With r2SCAN, from the elastic constants, we obtain for Ru2TiGe (space group Fm-3m) a vL (polycrystal) of 6.63 km/s, a polycrystalline shear wave velocity vs of 3.70 km/s and a Debye temperature θD calculated from elastic constants of 512 K. Experimentally, it has a Debye temperature of 487 K (polycrystal, calorimetric, low-temperature heat capacity).